Co2TiSi6 (P-3m1), -1% biaxial strain parallel to (11-20) by PET-OMat-S (machine-learned potential) => V/N 14.0 Å3/atom
ZnMgLi2N2 (R3m) by DFT (r2SCAN) => a 3.476 Å, c 16.98 Å, density 3.689 g cm⁻³, ⟨d_NN⟩ 2.095 Å
PdRh3Te6 (R3) by DFT (r2SCAN) => N_4d(E_F) of Pd in states/(eV·Pd atom) 0.55, N_4d(E_F) of Rh in states/(eV·Rh atom) 0.61, N_5s(E_F) of Te in states/(eV·Te atom) 0.062, N_5p(E_F) of Te in states/(eV·Te atom) 0.50
GaHg2CuS4 (I-4) by hybrid DFT (HSE06) => V/N 22.2 Å3/atom
WLa2O6 (P212121) by DFT (r2SCAN) => ω_max 819 cm-1, highest long-wavelength LO phonon frequency ω_LO 819 cm-1, arithmetic mean of the phonon frequencies 326 cm-1, Θ_D from the first moment of the phonon DOS 626 K, maximum phonon gap 69 cm-1, ZPE 60.6 meV/atom
Zn2GaMg (Pmma), -2% uniaxial strain along [001] by DFT (r2SCAN) => longest Mg bond length in the first coordination shell 3.056 Å, average lateral strain 0.649 %
InZnBa (010) surface (C2/m), thickness t = 7.5 Å by DFT-PBEsol => density of states N(E) averaged over approximately E_F ± 0.2 eV 0.794 states/eV per atom
Ir2Mn (Cmmm), elements: metals by DFT (r2SCAN) => lowest formation energy of an A_B + B_A antisite defect pair 0.32 eV
SnRh2LaP (P4/nmm) by DFT (r2SCAN) => E_f -1.03 eV/atom
PdRhCo3 (Cmcm) by DFT (r2SCAN) => Fermi-level density of states 0.75 per eV per atom
MoIn2O6 (P42/mnm), interstitial Mo (Mo_i) by r2SCAN with HSE06 band edges (remark: further charges may be stable) => number of unpaired electrons (q = +6) 0.00, number of unpaired electrons (q = +5) 1
C7H15BF3N3O3S (P-1) by r2SCAN+rVV10 shifted to the HSE06 gap => photon energy at which the direct absorption coefficient reaches 1 μm⁻¹ 6.16 eV, calculated energy difference ΔE (absorption onset minus band gap) 0.01 eV, photon energy at which the direct absorption coefficient reaches 10 μm⁻¹ 6.17 eV, linear absorption coefficient (direct transitions, 589 nm) 0.00 per μm, theoretical maximum power conversion efficiency of a 0.5 μm thick solar cell from direct absorption 0.0 %
Mo3InSe6 (Amm2) by DFT (r2SCAN) (remark: the magnetic order is undecided) => net magnetization 0.03 μ_B/atom
InNiLa (P-62m) by DFT (r2SCAN) => imaginary part of the interband dielectric function at 3 eV 12, imaginary part of the interband dielectric function at 5 eV 5.0
ScNiKS3 (P21/m) by r2SCAN shifted to the HSE06 gap => n_∞ 2.94, ε_∞ 8.62, optical birefringence (λ → ∞) 1.595, birefringence at 589 nm 1.910, photon energy at which the direct absorption coefficient reaches 1 μm⁻¹ 1.45 eV
SnIn2Ni9 (P4/mmm) by DFT (r2SCAN) => spontaneous magnetization 0.16 T, spin polarisation at the Fermi level -69 %
Zr3PN (Cmcm) by DFT (r2SCAN) => principal EFG component V_zz at the P site -2.00 ×10²¹ V/m², η_Q(P) 0.24, principal EFG component V_zz at the N site -1.73 ×10²¹ V/m², η_Q(N) 0.79, N quadrupolar coupling constant C_Q (absolute value) 0.857 MHz, highest NQR transition frequency for N 0.813 MHz
Ni4Zr2HfP4 (Pm) by DFT (r2SCAN) => Hf 5d electron count per atom (filled states) 3.2, occupied Hf 5d band center relative to the Fermi level -3.52 eV, Zr 4d electron count per atom (filled states) 3.2, occupied Zr 4d band center relative to the Fermi level -3.31 eV, Ni 3d electron count per atom (filled states) 8.9, occupied Ni 3d band center relative to the Fermi level -2.52 eV
YKGeS4 (10-1) surface (P21), terminated by Y over S, from the bulk band edges by r2SCAN+rVV10 => surface electron affinity χ 2.80 eV
In5CuTe8 (P-42m) by r2SCAN+rVV10 shifted to the HSE06 gap => calculated energy difference ΔE (absorption onset minus band gap) 0.06 eV, photon energy at which the direct absorption coefficient reaches 10 μm⁻¹ 2.07 eV, linear absorption coefficient (direct transitions, 589 nm) 14 per μm, theoretical maximum power conversion efficiency of a 0.5 μm thick solar cell from direct absorption 29.9 %
In2Ca3O6 (010) surface (Pbam) by DFT (r2SCAN) => γ_surf 1.12 J/m²
antimony trifluoride (Ama2) by evGW0@PBEsol => calculated VBM–CBM gap 7.12 eV [measured: optical gap 4.3 eV (UV-vis-NIR absorption edge)]
NpPbTl2F8 (I-4m2) by DFT (r2SCAN) => size of the spin moment per neptunium atom with spin-orbit interaction included 2.53 μ_B, total spin magnetic moment with spin-orbit coupling 2.88 μB per formula unit
C10H14N2O4 (P-1) by r2SCAN+rVV10 => minimum H–O interatomic distance 0.99 Å, minimum H–N interatomic distance 1.02 Å, minimum C–H interatomic distance 1.08 Å, minimum C–O interatomic distance 1.26 Å, minimum C–N interatomic distance 1.32 Å